{"compound": "NaSc(SeO3)2", "space_group": "Pnma", "method": "r²SCAN", "cell volume per atom [Å3/atom]": 14.3, "lab value": "volume = 14.24 Å³/atom (298 K, diffraction)"}
{"compound": "tetragonal Co5H", "space_group": "I4/m", "system": "double counting: fixed, kelvin: 1200", "method": "PBEsol+DMFT at 1200 K with a fixed double counting", "relative DMFT spectral weight of the magnetic ions at the poorer gap edge (taken as 0 for no gap or a gap set by a wide band) [%]": 0.0}
{"compound": "orthorhombic ditellurium iodide", "space_group": "Pbam", "method": "r2SCAN+D4", "E_form [eV/atom]": 0.10}
{"compound": "trigonal sodium europium molybdate", "space_group": "P-3m1", "system": "U: 5, valence: 3", "method": "r2SCAN+U, with Eu³⁺ and U = 5 eV", "r2SCAN+U energy of the highest occupied 4f state [eV]": -2.9, "position of the lowest unoccupied 4f level (r2SCAN+U) [eV]": 2.6}
{"compound": "MgTiSb2O6", "space_group": "R3m", "method": "r²SCAN", "magnetic moment [μ_B/atom]": 0.00}
{"compound": "alpha-PdBi2", "space_group": "C2/m", "method": "r2SCAN+rVV10", "calculated density [g/cm^3]": 11.56, "decomposition energy (negative if stable) [meV/atom]": -10, "cohesive energy [eV/atom]": 3.39, "DOS at EF [per eV per atom]": 0.36, "lab value": "density = 11.5 g/cm³ (froodite, synthetic, measured)"}
{"compound": "10^17.1 cm⁻³ Mg-doped Cu2O from growth at 1100 °C and anion share 0.62", "method": "VASP (PBEsol with hybrid band edges)", "acceptor energy level [eV]": 0.145, "base-10 logarithm of the compensating charge per cubic centimeter": 19.7}
{"compound": "tetragonal copper(I) tetrabromoaluminate", "space_group": "P-42c", "method": "r2SCAN+rVV10", "conduction-band effective mass [m0]": 0.33}
{"compound": "orthorhombic ordered Ni2CuGa0.5Al0.5", "space_group": "Pmm2", "method": "r²SCAN", "E_form [eV/atom]": -0.31}
{"compound": "Br|Ge3Si2|Br at −2% strain with 20×10¹² electrons per cm²", "method": "VASP (PBE, rigid bands)", "energy-gap Stark shift [meV]": 124, "SiO₂-equivalent thickness of the total gate capacitance [nm]": 1.47}
{"compound": "rhombohedral Al3(BO3)2F3", "space_group": "R32", "method": "r²SCAN", "cell volume per atom [Å3/atom]": 8.5}
{"compound": "orthorhombic bismuth tantalate", "space_group": "Cmmm", "method": "PBE", "directional harmonic mean hole mass ⟨1/mh*⟩⁻¹ [m0]": 0.417}
{"compound": "rhombohedral Cs6PtPb8", "space_group": "R-3", "method": "r2SCAN+rVV10", "calculated energy band gap [eV]": 0.00}
{"compound": "monoclinic NaBiSn2Te4", "space_group": "C2/m", "method": "r2SCAN+rVV10", "cell volume per atom [Å3/atom]": 32.1}
{"compound": "VPSe3", "space_group": "P312", "method": "r2SCAN+rVV10", "magnetic moment [μ_B/atom]": 0.00}
{"compound": "rhombohedral Ca2BiBr", "space_group": "R-3m", "method": "r2SCAN+rVV10", "calculated energy band gap [eV]": 0.94}